{"formula": "MnFe8Pt3", "sg": "P2/m", "xc": "DFT-PBEsol", "remark": "not the ground state", "lattice constant a [Å]": 5.178, "lattice constant b [Å]": 3.717, "lattice constant c [Å]": 8.059, "density [g/cm³]": 12.08, "mean distance to the nearest neighbour [Å]": 2.553, "β of the conventional cell [°]": 105.5}
{"formula": "Y3Mg3CuAuZn", "sg": "P-6", "xc": "DFT-r2SCAN", "interband ε2 (0.5 eV)": 69, "interband ε2 (0.75 eV)": 46, "interband ε2 (1 eV)": 30, "interband ε2 (1.25 eV)": 25, "interband ε2 (1.5 eV)": 24, "interband ε2 (2 eV)": 17}
{"formula": "ScIn3AlN5", "sg": "R3m, No. 160", "case": "+3% axial strain along [1-100] at fixed cross-section", "xc": "DFT-r2SCAN", "remark": "without LO-TO splitting", "top optical phonon [cm⁻¹]": 726}
{"formula": "BiAsSe3", "sg": "P21/m, No. 11", "case": "free holes", "xc": "r²SCAN + spin-orbit coupling", "remark": "The undoped crystal's own electrons and holes change the coefficient by 10 μV/K or more up to 10¹⁸ per cm³ at 300 K, up to 10¹⁹ at 600 K and up to 10²⁰ at 900 K, and the second set's often at heavier doping and lower temperature too. Those values hang on the gap, and on giving electrons and holes the same relaxation time. r2SCAN usually makes a gap too narrow. HSE06 gives these bands a gap of 0.30 eV", "highest power factor over relaxation time (with a coefficient of at least 100 microvolt per K, 300 K) [×10¹⁰ W/(m K² s)]": 4.8}
{"formula": "Al3InPAsSb2", "sg": "Cm", "xc": "DFT-PBEsol", "volume [Å³ per atom]": 26.4}
{"formula": "CsGaS2-mC16", "case": "temp. 300 K", "xc": "r²SCAN+rVV10", "median speed (heat carriers along the worst direction) [km/s]": 1.1, "median lifetime (heat carriers along the worst direction) [ps]": 7.9}
{"formula": "CaP3O9", "sg": "C2221, No. 20", "xc": "r²SCAN shifted to the HSE06 gap", "refractive index at 589 nm (along a)": 1.81, "refractive index at 589 nm (along b)": 0.18, "refractive index at 589 nm (along c)": 1.58}
{"formula": "Ni4Rh4Zn", "sg": "I4/mmm, No. 139", "xc": "DFT-r2SCAN", "site moments (Ni) [μB]": 0.88, "site moments (Rh) [μB]": 0.95}
{"formula": "BaSc2Sb2O", "sg": "P4/mmm", "xc": "DFT-r2SCAN", "electron phonon coupling lambda": 0.16, "three lowest branches share of lambda [%]": 7, "superconducting temperature [K]": 0.00, "superconducting temperature anisotropic [K]": 0.00, "Sommerfeld coefficient with phonon enhancement [mJ/(K² mol of formula units)]": 2.3, "states of both spins at Fermi level [per eV per atom]": 0.14}
{"formula": "In5Al3P8", "sg": "Cm, No. 8", "case": "at the lattice parameters of In5Al3As8", "xc": "DFT-r2SCAN", "lowest optical phonon at the zone centre (negative if imaginary) [cm⁻¹]": 53.10}
{"formula": "NH4Y(C2O4)(SO4)·H2O", "sg": "P21/c, No. 14", "case": "hydrogen vacancy (V_H), 4e Wyckoff site, (x, y, z) = (0.03, 0.59, 0.26)", "xc": "r²SCAN+rVV10 with HSE06 band edges", "zero phonon line (electron capture at charge 0) [eV]": 2.68, "relaxation energy (electron capture at charge 0) [eV]": 1.38, "mean phonon energy (electron capture at charge 0) [meV]": 133, "classical barrier to nonradiative capture (electron capture at charge 0) [eV]": 0.31, "emission peak if radiative (electron capture at charge 0) [eV]": 1.30, "emission width at 300 K (electron capture at charge 0) [eV]": 1.01}
{"formula": "ErMoO4F", "sg": "P21/c, No. 14", "case": "oxygen-on-fluorine antisite (O_F)", "xc": "DFT-HSE06", "remark": "4f levels left out", "transition level above valence band (+3/+2) [eV]": 0.27, "transition level below conduction band (+3/+2) [eV]": 4.97, "transition level above valence band (+2/+1) [eV]": 1.26, "transition level below conduction band (+2/+1) [eV]": 3.98, "transition level above valence band (+1/0) [eV]": 1.81, "transition level below conduction band (+1/0) [eV]": 3.43}
{"formula": "Ga2SeTe2", "sg": "R-3m, No. 166", "experiment": "Ga2SeTe2 (defect zincblende, periodic 2D vacancy structures, F-43m): bulk modulus 45 GPa (powder, 300 K, high-pressure X-ray diffraction in diamond anvil cell)", "xc": "rVV10", "bulk modulus [GPa]": 42}
{"formula": "V2Rh3", "sg": "Immm, No. 71", "xc": "DFT-r2SCAN", "mean Bader charge (V) [e]": 1.15, "mean Bader charge (Rh) [e]": -0.77}
{"formula": "Ti3TlC", "sg": "Pm-3m", "case": "(111) surface", "xc": "DFT-r2SCAN", "surface energy [J/m²]": 2.22}
{"formula": "Cs3Pb2Br7", "sg": "I4/mmm, No. 139", "xc": "r²SCAN+rVV10", "field gradient Vzz (Pb) [×10²¹ V/m²]": -4.53, "field gradient's asymmetry (Pb)": 0.00}
{"formula": "LaBi5O9", "sg": "Cm, No. 8", "case": "free holes", "xc": "r²SCAN + spin-orbit coupling", "remark": "The undoped crystal's own electrons and holes change the coefficient by 10 μV/K or more up to 10¹⁸ per cm³ at 900 K, and the second set's often at heavier doping and lower temperature too. Those values hang on the gap, and on giving electrons and holes the same relaxation time. r2SCAN usually makes a gap too narrow. HSE06 gives these bands a gap of 2.06 eV", "Seebeck coefficient at 600 K (doping 1e+18 per cm³) [μV/K]": 730, "Seebeck coefficient at 600 K (doping 1e+19 per cm³) [μV/K]": 532, "Seebeck coefficient at 600 K (doping 1e+20 per cm³) [μV/K]": 332, "Seebeck coefficient at 600 K (doping 1e+21 per cm³) [μV/K]": 123}
{"formula": "MoIr3", "sg": "P63/mmc, No. 194", "case": "+2.4% biaxial strain parallel to (11-20)", "xc": "DFT-r2SCAN", "lowest optical phonon at the zone centre (negative if imaginary) [cm⁻¹]": 91.58}
{"formula": "Sc2Pd5Ge", "sg": "Pbam, No. 55", "xc": "DFT-r2SCAN", "interband ε2 (3 eV)": 15, "interband ε2 (5 eV)": 8.7}
{"formula": "chalcopyrite AgAlSe2", "sg": "I-42d", "case": "+1.6% uniaxial strain along [110], other dimensions held", "xc": "DFT-HSE06", "mean distance to the nearest neighbour [Å]": 2.474, "shortest distance from Ag to its first shell of neighbours [Å]": 2.685, "longest distance from Ag to its first shell of neighbours [Å]": 2.699}
{"formula": "SrPrAl3O7", "sg": "Cmm2", "xc": "DFT-r2SCAN", "remark": "4f moments left out", "net moment [μB per atom]": 0.00}
{"formula": "Cs6Po2Se", "sg": "Immm", "xc": "r²SCAN+rVV10", "electron density of states mass [m_e]": 0.31, "effective density of conduction states at 300 K [per cm³]": 4.3e+18, "distance to the next conduction band [eV]": 0.73, "hole mass [m_e]": 4.1, "hole density of states mass [m_e]": 8.0, "effective density of valence states at 300 K [per cm³]": 5.7e+20}
{"formula": "Sc3CoSn", "sg": "P63/mmc, No. 194", "case": "119Sn Mössbauer resonance", "xc": "DFT-r2SCAN", "isomer shift against CaSnO3 or SnO2 (Sn) [mm/s]": 1.72, "quadrupole splitting (Sn) [mm/s]": 0.64, "field gradient's asymmetry (Sn)": 0.00}
{"formula": "RbTlY2S4", "sg": "P-6m2, No. 187", "xc": "r²SCAN+rVV10", "theoretical band gap [eV]": 2.29}